Computed values

Crystal	Space group	Case	Theory	Remark	Result	experimental value
Cu3 S3 Se1 V1	R3m	-	DFT (r2SCAN)	-	nearest neighbours (V–S) 2.20 Å; nearest neighbours (Cu–S) 2.27 Å; nearest neighbours (V–Se) 2.34 Å	-
Ga1 La2 P1	Cmcm	-	r2SCAN+rVV10	-	volume 28.3 Å³ per atom	-
MgNiRuGa	Pmmm	-	DFT (r2SCAN)	-	resistivity times mean free path along worst axis 18.8 ×10⁻¹⁶ Ω m²	-
O8 Si3 Sn1	C2	-	hybrid DFT (HSE06)	-	density 2.763 g/cm³; mean distance to the nearest neighbour 1.639 Å; lattice constant a 7.278 Å; lattice constant b 7.463 Å; lattice constant c 7.324 Å; β of the conventional cell 90.17 °	-
Au1 Br8 Cs1 Hg2	P-1	-	r2SCAN+rVV10	-	computed band gap 1.32 eV	-
BaV6O11	P63/mmc	(10-10) surface, ending in 2 O (out of BaVO4) over 4 V, BaVO4 and O	DFT (r2SCAN)	-	work function 4.11 eV	-
Ga4 In1 N3 P1 Sb1	Cm	-	DFT (PBEsol)	doubtful	density of states within about 0.4 eV of the Fermi level 0.118 states/eV per atom	-
YSc2Rh	Immm	-	DFT (r2SCAN)	-	colour CIELAB (L*) 76; colour CIELAB (a*) 0.00; colour CIELAB (b*) 6; colour CIELAB (C*) 6	-
Sr7Cu8CoO16	P1	-	r2SCAN+U	-	density 5.74 g/cm³	-
Al2 O6 Sr3	R-3c	-	DFT (r2SCAN)	doubtful	hole mass (harmonic mean over directions) 2.378 m_e	-
Co1 Ru4 Zr5	P4/mmm	-	DFT (r2SCAN)	-	colour CIELAB (L*) 76; colour CIELAB (a*) 2; colour CIELAB (b*) 1; colour CIELAB (C*) 2	-
Se1 Te7 Ti1 Zr3	P3m1	neutral Ti-on-Te antisite defect (TiTe) (site 2 of 7), 36-atom supercell, elemental reference states	GAM	doubtful: it includes the strain energy of another functional's geometry	formation energy 3.41 eV	-
Ga1 Mg1 Sr3	Cmcm	-	DFT (r2SCAN)	-	quadrupole coupling size (Ga) 4.74 MHz; highest NQR line (Ga) 2.40 MHz	-
Fe1 Ru2 Si1	P4/mmm	-	r2SCAN+SOC	-	orbital moments (spins along c, Fe) 0.051 μB	-
Al2 Au2 La1	P4/nmm	-	DFT (r2SCAN)	-	field gradient Vzz (La) 5.85 ×10²¹ V/m²; field gradient's asymmetry (La) 0.00; quadrupole coupling size (La) 29.2 MHz; highest NQR line (La) 6.25 MHz	-
Li4ZnSe3	Cc	-	DFT (r2SCAN)	-	field gradient Vzz (Zn) 9.19 ×10²¹ V/m²; field gradient's asymmetry (Zn) 0.18; quadrupole coupling size (Zn) 27.1 MHz; highest NQR line (Zn) 8.08 MHz	-
Al1 Ga1 Na2 Te4	I-4	-	hybrid DFT (HSE06)	-	computed least direct gap 2.66 eV; computed band gap with spin-orbit coupling 2.39 eV; computed least direct gap with spin-orbit coupling 2.49 eV	-
Bi1 Cs3 Se6 Y2	C2/m	-	hybrid DFT (HSE06)	-	computed band gap 2.99 eV	-
3C-Ag(110) on top of orthorhombic SnS(100)	-	-	r2SCAN+rVV10 with HSE06 band edges	this method failed a lab check: a barrier's change between two metals on one substrate	electron barrier 0.353 eV; hole barrier 0.876 eV	Ag on SnS: Schottky barrier for holes 0.649 eV (p-type, average value)
In1 La2 Ni4 Sb3	P-4m2	-	DFT (r2SCAN)	-	nearest neighbours (Ni–Sb) 2.51 Å; nearest neighbours (Ni–In) 2.58 Å; nearest neighbours (La–Ni) 3.30 Å	-
SrGe3Te4	Pm	-	revTPSS	doubtful: it includes the strain energy of another functional's geometry	formation energy -0.49 eV per atom	-
Fe1 Ge1 Hf1	I4/mmm	-	DFT (r2SCAN)	-	volume 16.0 Å³ per atom	-
IrNi	P4/mmm	-	r2SCAN+rVV10	-	density of states within about 0.2 eV of the Fermi level 1.061 states/eV per atom; mean Fermi velocity 4.072 10⁵ m/s; Drude plasma energy (mean over directions) 7.440 eV; Drude plasma energy (in the basal plane) 7.616 eV; Drude plasma energy (along c) 7.076 eV; resistivity times mean free path, ρλ (mean over directions) 4.936 10⁻¹⁶ Ω m²	-
Al1 N1	-	Ca–Ca defect pair (CaAl–CaAl)	DFT (r2SCAN)	-	lowest energy found relative to the nearest pair (charge -2, 4.37 Å apart) -0.34 eV	-
Ag1 Cl3 Zn1	C2/c	-	r2SCAN+rVV10	-	mean Bader basin volume (Ag) 19.3 Å³; mean Bader basin volume (Zn) 12.7 Å³; mean Bader basin volume (Cl) 28.2 Å³	-
Co2 La5 Zn2	Cmce	-	DFT (r2SCAN)	-	states at the Fermi level per eV per atom of its element (La 5d) 0.71; states at the Fermi level per eV per atom of its element (La 4f) 0.069; states at the Fermi level per eV per atom of its element (Co 3d) 0.45; states at the Fermi level per eV per atom of its element (Zn 3d) 0.008	-
Ag1 Cu1 In2 Se4	I-4	-	hybrid DFT (HSE06)	-	computed band gap 0.82 eV	Ag1 Cu1 In2 Se4 (alloy, I-42d): band gap 1.14 eV (film, optical absorption)
O1 P3 Ti5	P63/mcm	-	DFT (r2SCAN)	-	plasma frequency 2.71 eV; rms Fermi velocity 3.08 ×10⁵ m/s; resistivity times mean free path 22.1 ×10⁻¹⁶ Ω m²; lowest plasma frequency 2.33 eV; highest plasma frequency 3.35 eV; resistivity times mean free path along best axis 14.9 ×10⁻¹⁶ Ω m²	-
Cu1 Hf4 Li1	Cmmm	-	DFT (LDA)	doubtful: it includes the strain energy of another functional's geometry	formation energy 0.01 eV per atom	-
La1 N1 Sn1 Y2	P4/mmm	-	DFT (r2SCAN)	-	absorption of a small sphere in water (400 to 700 nm) 16 μm²/μm³; absorption of a small sphere in water (700 to 1350 nm) 9.1 μm²/μm³	-
Cu2 Ge1 Hg1 S3 Te1	Cm	-	DFT (r2SCAN)	-	computed band gap 0.20 eV	-
cubic antiperovskite Ca3PN(100) deposited on cubic SnTe(100), lattice match 3	-	-	r2SCAN+rVV10	-	work of separation 1.33 J/m²; shortest distance across 2.11 Å; interface dipole -1.71 eV	-